Calculated properties

* orthorhombic BaSrCdAsP in No. 36: r²SCAN+rVV10 formation energy -1.2 eV per atom
* rhombohedral GaAl$_{3}$BAs$_{5}$ in No. 160: PET-OMat-S (machine-learned potential) Voigt–Reuss–Hill shear modulus 42.27 GPa, Young's modulus E in the Hill approximation 105.8 GPa, elastic constant C$_{11}$ 127.6 GPa, elastic constant C$_{12}$ 42.87 GPa, elastic constant C$_{13}$ 35.46 GPa, elastic constant C$_{33}$ 156.9 GPa
* orthorhombic Sr$_{3}$Ga$_{2}$P$_{4}$ in No. 58: r²SCAN + spin-orbit coupling (remark: The undoped crystal's own electrons and holes change the coefficient by 10 μV/K or more up to 10¹⁹ per cm³ at 900 K, and the second set's often at heavier doping and lower temperature too. Those values hang on the gap, and on giving electrons and holes the same relaxation time. r2SCAN usually makes a gap too narrow. HSE06 gives these bands a gap of 1.20 eV) σ$_{a}$/τ (undoped, 600 K) 0.00071 ×10¹⁸ per Ω m s, σ$_{a}$/τ (undoped, 900 K) 0.017 ×10¹⁸ per Ω m s, undoped conductivity σ along lattice vector b divided by scattering time τ at 600 K 0.0013 ×10¹⁸ per Ω m s, undoped conductivity σ along lattice vector b divided by scattering time τ at 900 K 0.025 ×10¹⁸ per Ω m s, conductivity-to-relaxation-time ratio (undoped, c direction, 600 K) 0.0091 ×10¹⁸ per Ω m s, conductivity-to-relaxation-time ratio (undoped, c direction, 900 K) 0.21 ×10¹⁸ per Ω m s
* Rb6Mn3Cl14 in P3: Boltzmann equation in r²SCAN+U mean phonon Γ/ω at 300 K (r2SCAN+U BTE) 10.8 %
* double perovskite Ba$_{2}$MgWO$_{6}$ in No. 225: DFT (r2SCAN) average on-site force constant of Ba 120 N/m, average on-site force constant of Mg 135 N/m, average on-site force constant of W 624 N/m, average on-site force constant of O 195 N/m
* tetragonal AcAu$_{3}$Si in No. 107: DFT (r2SCAN) ε$_{2}$ at 0.5 eV excluding the intraband (Drude) term 23, ε$_{2}$ at 0.75 eV excluding the intraband (Drude) term 26, ε$_{2}$ at 1 eV excluding the intraband (Drude) term 31, ε$_{2}$ at 1.25 eV excluding the intraband (Drude) term 31, ε$_{2}$ at 1.5 eV excluding the intraband (Drude) term 47, ε$_{2}$ at 2 eV excluding the intraband (Drude) term 14
* cubic Ba$_{2}$FePbO$_{6}$ in No. 225, pressure: 9 GPa: DFT (r2SCAN) (remark: not the ground state) unit-cell parameter a 8.063 Å, calculated density 8.030 g/cm3, mean NN distance 2.114 Å, shortest Pb nearest-neighbour distance 2.130 Å, d$_{max}$ from Pb to its first coordination shell 2.130 Å, relative change in volume ΔV/V$_{0}$ -5.462 %
* monoclinic Ti$_{2}$VC$_{2}$ in No. 12: DFT (r2SCAN) d(log moment)/d(log volume) 2.56, K 197 GPa
* delafossite CuInO2 in R-3m, P substituting for O, 1 in 14: B3PW91 calculated energy gap between occupied and unoccupied states 0.000 eV, M$_{tot}$ per cell 1 μ_B, largest local magnetic moment (spin contribution) 0.143 μ_B
* monoclinic C$_{20}$H$_{12}$N$_{4}$S$_{4}$ in No. 15, pressure: 2 GPa: DFT (LDA) atomic volume 9 Å³/atom [measured: C20H12N4S4 (C2/c) at ambient pressure: volume = 11.37 Å³/atom (293 K, diffraction)]
* SrGaSn in P-6m2: DFT (r2SCAN) Fermi-level density of states 0.37 per eV per atom
* cubic Pd in No. 225: revTPSS longitudinal elastic wave velocity 4.81 km s⁻¹, transverse sound velocity 2.19 km s⁻¹, Debye characteristic temperature 295 K [measured: longitudinal speed of sound = 4540 m/s (fcc, 293 K), transverse speed of sound = 1900 m/s (fcc), Debye temperature = 283 K (fcc, 0 K, calorimetric)]